PBEsol+DMFT run on PdTeSe (P3m1) finished: γ = 3.039 mJ/(mol K²)
r²SCAN run on Cu12Zn5Ga2 (C2/m) finished: energy above hull (E_hull) = 51 meV/atom, crystal binding energy relative to isolated atoms = 3.20 eV/atom, Fermi-level density of states = 0.25 per eV per atom, γ_band = 11.2 mJ/(mol K²), ρ = 8.55 g cm⁻³
GGA-PBEsol run on HfPtSi (Pnma) finished: lowest optical-branch frequency at the BZ center (negative for an imaginary mode) = 76.93 cm^-1, directionally averaged linear coefficient of thermal expansion (CTE) at 300 K = 7.612 ×10⁻⁶ K⁻¹, Grüneisen parameter at 300 K = 2.002, CP(T = 300 K) = 68.94 J/(mol K), entropy at 298.15 K = 94.17 J/(mol K)
r²SCAN run on Ti3PO (Cmcm) finished: energy above hull (E_hull) = 0.0 meV/atom, crystal binding energy relative to isolated atoms = 5.89 eV/atom, Fermi-level density of states = 0.53 per eV per atom, γ_band = 6.25 mJ/(mol K²), ρ = 5.03 g cm⁻³
r2SCAN+U run on LaCoTeO6 (P312) finished: phonon entropy Sph(50 K) = 11.7 J/(mol K), phonon entropy Sph(100 K) = 40.5 J/(mol K), phonon entropy Sph(200 K) = 102.6 J/(mol K), phonon entropy Sph(298 K) = 160.2 J/(mol K), phonon entropy Sph(600 K) = 291.6 J/(mol K), phonon entropy Sph(1000 K) = 399.6 J/(mol K)
PBEsol+DMFT run on Ti2Nb2CN3 (P4mm), (110) surface, 8.7 Å film finished: γ = 8.664 mJ/(mol K²)
r²SCAN run on Pd14AuGe (Amm2) finished: energy above hull (E_hull) = 60 meV/atom, crystal binding energy relative to isolated atoms = 4.11 eV/atom, Fermi-level density of states = 1.20 per eV per atom, γ_band = 45.4 mJ/(mol K²), ρ = 12.1 g cm⁻³, formation energy with SOC = -0.073 eV/atom
PBEsol+DMFT run on Ru2AgGa4 (I4/mmm) finished: γ = 7.476 mJ/(mol K²)
r²SCAN run on Y2AgS (Cmcm) finished: energy above hull (E_hull) = 4 meV/atom, crystal binding energy relative to isolated atoms = 4.81 eV/atom, Fermi-level density of states = 0.50 per eV per atom, γ_band = 4.68 mJ/(mol K²), ρ = 5.72 g cm⁻³
PET-OMAD-S (machine-learned potential) run on Nb3Rh (Fm-3m) finished: lowest optical-branch frequency at the BZ center (negative for an imaginary mode) = 161.1 cm^-1, directionally averaged linear coefficient of thermal expansion (CTE) at 300 K = 7.103 ×10⁻⁶ K⁻¹, Grüneisen parameter at 300 K = 1.710, CP(T = 300 K) = 95.64 J/(mol K), entropy at 298.15 K = 131.16 J/(mol K)
r²SCAN run on LaZnSi2 (I41/amd) finished: energy above hull (E_hull) = 63 meV/atom, crystal binding energy relative to isolated atoms = 4.21 eV/atom, Fermi-level density of states = 0.32 per eV per atom, γ_band = 3.04 mJ/(mol K²), ρ = 5.44 g cm⁻³
r2SCAN, harmonic run on CsCl-type MgPd (Pm-3m) finished: upper bound over lower bound of the lowest forbidden phonon frequency range (DFT-r2SCAN, 1 if there is none) = 1.69, DFT-r2SCAN zero point energy = 33.7 meV/atom, harmonic vibrational entropy at 298 K from r2SCAN = 65.0 J/(mol K)
r2SCAN+rVV10 run on PtSe2F (P-1) finished: heat capacity Cv at 50 K = 27.6 J/(mol K), heat capacity Cv at 100 K = 60.4 J/(mol K), heat capacity Cv at 200 K = 84.8 J/(mol K), heat capacity Cv at 298 K = 92.0 J/(mol K), heat capacity Cv at 600 K = 97.6 J/(mol K), heat capacity Cv at 1000 K = 99.2 J/(mol K)
r2SCAN+U run on Sr3CaMn2FeO10 (I4mm) finished: energy above hull (E_hull) = 41 meV/atom, Fermi-level density of states = 0.09 per eV per atom, γ_band = 3.7 mJ/(mol K²), ρ = 5.24 g cm⁻³
r2SCAN+U run on Th2S3-type titanium(III) oxide (Ti2O3) finished: average atomic volume at 300 K = 9.37 Å³ per atom, crystal density (300 K) = 5.09 g cm⁻³, bulk modulus K0 in the static approximation = 208 GPa, incompressibility at 0 K = 201 GPa, incompressibility at 300 K = 197 GPa, isobaric heat capacity at 300 K = 94.0 J/(mol K); vs experiment: bulk modulus 296 GPa (powder, synchrotron X-ray diffraction in a diamond anvil cell); Ti2O3 (R-3c): volume 10.44 Å³/atom (diffraction), density 4.56 g/cm³, heat capacity 23.27 cal/(mol K) (298 K)
r²SCAN run on Ba6Lu2W3O18 (R-3m) finished: heat capacity Cv at 50 K = 151 J/(mol K), heat capacity Cv at 100 K = 319 J/(mol K), heat capacity Cv at 200 K = 499 J/(mol K), heat capacity Cv at 298 K = 589 J/(mol K), heat capacity Cv at 600 K = 682 J/(mol K), heat capacity Cv at 1000 K = 708 J/(mol K)
r2SCAN+rVV10 run on Y7C2Bi3 (Cmmm) finished: energy above hull (E_hull) = 47 meV/atom, crystal binding energy relative to isolated atoms = 5.21 eV/atom, Fermi-level density of states = 0.57 per eV per atom, γ_band = 16.1 mJ/(mol K²), ρ = 7.15 g cm⁻³, formation energy with SOC = -0.727 eV/atom
r2SCAN+DMFT at 600 K with a fixed double counting run on DyFeAl4 (P2_1/m), double counting: fixed, bands: r2scan, kelvin: 600 (remark: 4f levels left out) finished: proportion of states on the magnetic ions at the poorer edge of the DMFT band gap, defined as 0 if the gap is absent or set by a broad band = 0.00 %, electronic heat capacity coefficient by DMFT = 11.10 mJ/(mol K²)
r²SCAN run on Ti2MnCoPt2Al2 (P-4m2) finished: energy above hull (E_hull) = 28 meV/atom, crystal binding energy relative to isolated atoms = 5.27 eV/atom, Fermi-level density of states = 0.15 per eV per atom, γ_band = 2.72 mJ/(mol K²), ρ = 9.84 g cm⁻³, formation energy with SOC = -0.788 eV/atom
r²SCAN run on Ca3In2P4 (Pnnm) finished: heat capacity Cv at 50 K = 55.8 J/(mol K), heat capacity Cv at 100 K = 128.7 J/(mol K), heat capacity Cv at 200 K = 189.0 J/(mol K), heat capacity Cv at 298 K = 207.0 J/(mol K), heat capacity Cv at 600 K = 219.6 J/(mol K), heat capacity Cv at 1000 K = 223.2 J/(mol K)
r2SCAN, quasi-harmonic to first order, at constant pressure, with the electrons' part, if any run on Ti2Si (I4/mcm) finished: r2SCAN isobaric heat capacity at 300 K = 66.6 J/(mol K)
r2SCAN+rVV10 run on a-Ge26Te36Se38 (remark: a learned potential made the glass) finished: vibrational entropy at 300 K = 5.26 k_B per atom, zero-point vibrational energy = 24.3 meV/atom
r²SCAN run on La12GeSi6 (Im-3) finished: energy above hull (E_hull) = 88 meV/atom, crystal binding energy relative to isolated atoms = 4.76 eV/atom, Fermi-level density of states = 0.65 per eV per atom, γ_band = 28.9 mJ/(mol K²), ρ = 5.56 g cm⁻³
r2SCAN+rVV10 run on amorphous Si67N17H16 at 2.361 g/cm³ (remark: a learned potential made the glass) finished: vibrational entropy at 300 K = 1.83 k_B per atom, zero-point vibrational energy = 100 meV/atom
r2SCAN+rVV10 run on TaNiTe2 (P3m1) finished: energy above hull (E_hull) = 51 meV/atom, crystal binding energy relative to isolated atoms = 4.93 eV/atom, Fermi-level density of states = 0.50 per eV per atom, γ_band = 4.72 mJ/(mol K²), ρ = 8.59 g cm⁻³, formation energy with SOC = -0.357 eV/atom
r²SCAN run on Sc2MgPd4Ga (R-3m) finished: energy above hull (E_hull) = 11 meV/atom, crystal binding energy relative to isolated atoms = 4.48 eV/atom, Fermi-level density of states = 0.51 per eV per atom, γ_band = 9.60 mJ/(mol K²), ρ = 7.74 g cm⁻³
r²SCAN run on TaPd2Au6 (C2/m) finished: energy above hull (E_hull) = 53 meV/atom, crystal binding energy relative to isolated atoms = 4.21 eV/atom, Fermi-level density of states = 0.58 per eV per atom, γ_band = 12.33 mJ/(mol K²), ρ = 17.25 g cm⁻³, formation energy with SOC = -0.144 eV/atom
PBEsol+DMFT run on TiCo2Ga (Fm-3m) finished: γ = 20.168 mJ/(mol K²)
PBEsol+DMFT run on niobium disulfide (NbS2) (R-3m), +1.2% biaxial strain in the (0001) plane finished: γ = 5.640 mJ/(mol K²); vs experiment: unstrained NbS2 (phase not stated): Sommerfeld coefficient 10.71 mJ/(mol K²)
r2SCAN+rVV10 run on amorphous 65.3Al2O3·34.7TiO2 (remark: a learned potential made the glass) finished: vibrational entropy at 300 K = 1.65 k_B per atom, zero-point vibrational energy = 87.7 meV/atom
r²SCAN run on Ir2VIn (P4/mmm) finished: energy above hull (E_hull) = 71 meV/atom, crystal binding energy relative to isolated atoms = 5.73 eV/atom, Fermi-level density of states = 0.44 per eV per atom, γ_band = 4.16 mJ/(mol K²), ρ = 14.97 g cm⁻³, formation energy with SOC = -0.390 eV/atom
GGA-PBEsol run on NiP2 (P21/c) finished: lowest optical-branch frequency at the BZ center (negative for an imaginary mode) = 149.6 cm^-1, directionally averaged linear coefficient of thermal expansion (CTE) at 300 K = 7.312 ×10⁻⁶ K⁻¹, Grüneisen parameter at 300 K = 1.129, CP(T = 300 K) = 63.60 J/(mol K), entropy at 298.15 K = 65.04 J/(mol K); vs experiment: NiP2 (C2/c): standard entropy 73.3 J/(mol K) (298 K); NiP2 (cubic pyrite type, Pa-3): heat capacity 66.96 J/(mol K) (ceramic, 303.64 K, calorimetry with 4He cooling)